Computed values

## Be2PtZr2 in P4/mbm, No. 127
DFT (r2SCAN) results
perceptual lightness L*: 78
CIELAB a*: -2
b* (CIELAB color): 6
chroma (C*ab): 7

## Nb13LiO33 in C2/m, No. 12
DFT (r2SCAN) results
nearest-neighbour bond length d(Nb–O): 1.76 Å
nearest-neighbour bond length d(Li–O): 2.50 Å

## Ca3Zn9Al2 in Immm, (011) surface, ending in half a plane of Zn over Zn and CaZnAl
DFT (r2SCAN) results
half the trace of the surface stress tensor (tensile positive): 0.1 N/m

## CuMnCaGe2 in I-4m2, No. 119
DFT (r2SCAN) results
principal component of the electric field gradient at the calcium site: -0.13 ×10²¹ V/m²
electric field gradient asymmetry η at the calcium nucleus: 0.00
abs(CQ) for Ca: 0.130 MHz
highest pure quadrupole resonance frequency of calcium: 0.028 MHz
principal component of the electric field gradient at the manganese site: -0.71 ×10²¹ V/m²
electric field gradient asymmetry η at the manganese nucleus: 0.00

## EuCa2AsCl3 in P4/mmm, No. 123
hybrid DFT (HSE06) results
calculated E_gap: 1.3 eV

## tetragonal YOCl in P4/nmm
hybrid DFT (HSE06) results
remark: doubtful: it includes the strain energy of another functional's geometry
formation energy from the elements: -3.3 eV/atom
observed: formation enthalpy = -1005 kJ/mol (powder, 298 K, solution calorimetry in 4 N HCl)

## Ba2Ti6O13 in C2/m, (100) surface, ending in half a plane of O over Ba
r²SCAN+U results
half the trace of the surface stress tensor (tensile positive): 0.1 N/m

## ReDy3O7 in C222_1, No. 20
DFT (r2SCAN) results
remark: 4f moments left out
d ln M/d ln V: 0.14
bulk modulus B: 156 GPa

## Al2SiTe in I-42d
an optimally tuned hybrid with spin-orbit coupling results
calculated E_gap: 1.6 eV

## orthorhombic BaSiO3 (001)/monoclinic ZrO2 (110) interface
r²SCAN+rVV10 with HSE06 band edges results
band offset VBM(BaSiO3) − VBM(ZrO2): -1.20 eV
band offset CBM(BaSiO3) − CBM(ZrO2): 0.0587 eV

## SnPb4S5 in C2/m, No. 12
PET-MAD-S 1.6 (machine-learned potential) results
lowest optical-branch frequency at the BZ center (negative for an imaginary mode): 26.42 cm-1

## sinoite (disilicon dinitride oxide), C_N-P_Si associate
PBE0 results
pairing energy (C_N[0] + P_Si[+] -> (C_N-P_Si)[+], positive = bound): 0.45 eV
pairing energy (C_N[-] + P_Si[+] -> (C_N-P_Si)[0], positive = bound): 1.72 eV
pairing energy (C_N[-] + P_Si[-] -> (C_N-P_Si)[2-], positive = bound): -0.26 eV

## Au3Li2Gd in P4/mmm, No. 123
DFT-PBEsol results
calculated E_gap: 0.0 eV

## Pd3Ni3V2 in Pmmn, No. 59, 2 + 2 superlattice
BEEF-vdW results
near-Fermi-level density of states (DOS, window half-width ≈ 0.4 eV): 0.905 states/eV per atom

## Y12Ni6Sn in Im-3, (100) surface, ending in 4 Y over Ni
DFT (r2SCAN) results
E_vac − EF: 3.1 eV

## TcRe3 in P6_3/mmc, No. 194
DFT (r2SCAN) results
bare plasma frequency ωpl: 7.23 eV
rms Fermi velocity ⟨v_F²⟩^(1/2): 6.16 ×10⁵ m/s
ρ0 × λ: 6.17 ×10⁻¹⁶ Ω m²
smallest principal plasma frequency: 6.86 eV
max. plasma freq.: 7.91 eV
resistivity–mean free path product along the best axis: 5.23 ×10⁻¹⁶ Ω m²